hexagonal TmH3 (P-3c1, trigonal); HSE06 hybrid DFT (remark: 4f levels left out); calculated VBM–CBM gap: 0.12 eV
FrReBr6 (C2/c, monoclinic); r²SCAN+rVV10; calculated Eg (with SOC): 0.00 eV
ScHfLuTi5 (Amm2, orthorhombic); MACE-MPA-0 (machine-learned potential); B0: 95 GPa
Rb2SnIBr5 (I4mm); r²SCAN+SOC; valence-band spin splitting Δv: 0.00 meV; linear spin-splitting coefficient for holes: 0.06 eV Å; spin-splitting energy ΔE (CB): 0.00 meV; conduction-band spin-splitting coefficient α: 0.12 eV Å
cubic Rh2P(111) grown on orthorhombic AuSn4(001); r²SCAN+rVV10; work per unit area to separate the interface into two free surfaces: 2.04 J/m^2; shortest film–substrate distance: 2.67 Å; work function of Rh2P minus that of AuSn4: 0.368 eV
C16H13AuCl4N2 (Pc, monoclinic); r²SCAN+rVV10; atomic volume: 11.9 Å³ per atom
Ti4MoCo3 (P4/mmm, tetragonal); r²SCAN+SOC; spin magnetisation: 0.21 T
SrZnTi2O6 (C2/c); r2SCAN meta-GGA; bandgap pressure coefficient αP: 4.8 meV/GPa; calculated band gap volume deformation potential: -0.43 eV; calculated rate of change of the minimum vertical gap with the natural logarithm of volume: -0.24 eV; bulk modulus B: 90.0 GPa
BaSrNb2O6 (P4/mmm); r2SCAN meta-GGA; worst-axis ρ0λ: 15.6 ×10⁻¹⁶ Ω m²
FeB-type ZrSi; r2SCAN meta-GGA; B0: 149 GPa
NaPdPS4 (I4/mcm, tetragonal); r2SCAN meta-GGA; vibrational contribution to the free energy at 50 K: 44 meV atom⁻¹; vibrational contribution to the free energy at 100 K: 40 meV atom⁻¹; vibrational contribution to the free energy at 200 K: 23 meV atom⁻¹; vibrational contribution to the free energy at 298 K: -3 meV atom⁻¹; vibrational contribution to the free energy at 600 K: -124 meV atom⁻¹; vibrational contribution to the free energy at 1000 K: -342 meV atom⁻¹
ScFeGe (P-62m, hexagonal); r2SCAN meta-GGA; formation energy from the elements: -0.58 eV atom⁻¹
WNbPt2 (Cmmm, orthorhombic); rSCAN; calculated VBM–CBM gap: 0.00 eV
amorphous germanium-tellurium (21 at.% Ge and 79 at.% Te); r²SCAN+rVV10 (remark: a learned potential made the glass; its conductivities tend to be high); minimum thermal conductivity at 300 K (Cahill-Pohl model): 0.23 W/(m K); Cahill minimum lattice thermal conductivity κ_min at high temperature: 0.24 W/(m K); longitudinal speed of sound: 2.20 km s⁻¹; transverse speed of sound: 1.19 km s⁻¹
Heusler Co2MnGa (Fm-3m); r2SCAN meta-GGA; net magnetization: 1.11 μB per atom; vs measured: saturation moment per atom = 1.012 μB (L21 full Heusler (Cu2MnAl type), magnetometry)
Ge3As2P (C2/m, monoclinic); r²SCAN+rVV10 shifted to the HSE06 gap; calculated excess of the optical onset over the energy gap: 0.33 eV; photon energy hν at the 10 per micron onset of direct absorption: 2.17 eV; α at 589 nm (direct transitions only): 9.2 per μm; ideal solar cell efficiency for a 0.5 μm thick absorber with direct absorption only: 25.6 %